BaZnSn (space group P63/mmc, no. 194) / r2SCAN+rVV10 / cell volume per atom 31.1 Å^3/atom; vs experiment: volume 31.37 Å³/atom (diffraction)
CoTe2 (space group P-3m1) / AM05 / cell volume per atom 22.1 Å^3/atom; vs experiment: CoTe2 (Pnnm): volume 21.60 Å³/atom (diffraction)
CaZn2As2 (space group P-3m1, no. 164) / DFT-PBE / cell volume per atom 21.4 Å^3/atom; vs experiment: volume 21.03 Å³/atom (diffraction)
antifluorite rubidium telluride, -1% uniaxial strain along [001] / DFT (LDA) / cell volume per atom 46.7 Å^3/atom
rock-salt SrO (space group Fm-3m) / PBE+D3(BJ) / cell volume per atom 17.2 Å^3/atom; vs experiment: volume 17.01 Å³/atom (diffraction)
Rb2Tl8S5 (space group C2/m, no. 12) / r2SCAN+rVV10 / cell volume per atom 31.6 Å^3/atom
Pb2HgTe3 (space group P-3m1) / DFT (LDA) / cell volume per atom 30.1 Å^3/atom
InBPSb (space group R3m, no. 160), -1.5% biaxial strain in the (0001) plane / r2SCAN+rVV10 / cell volume per atom 21.2 Å^3/atom
ScGaN2 (space group P3m1, no. 156), +1.5% biaxial strain in the (0001) plane / DFT-PBE / cell volume per atom 13.4 Å^3/atom
HoPd2Ge (space group Pnma, no. 62) / DFT-r2SCAN / cell volume per atom 18.0 Å^3/atom
Na2PtGa (space group P63/mmc, no. 194) / r2SCAN+rVV10 / cell volume per atom 20.3 Å^3/atom
RbRh4As4 (space group I4/m) / r2SCAN+rVV10 / cell volume per atom 20.9 Å^3/atom
MnFe2IrSi2 (space group P-3m1, no. 164) / DFT-PBE / cell volume per atom 11.8 Å^3/atom
TlLaF6 (space group C2, no. 5) / DFT-r2SCAN / cell volume per atom 13.0 Å^3/atom
KCaBN2 (space group I4mm) / DFT-r2SCAN / cell volume per atom 15.7 Å^3/atom
MnVO4 (space group Cc) / r2SCAN+U / cell volume per atom 10.5 Å^3/atom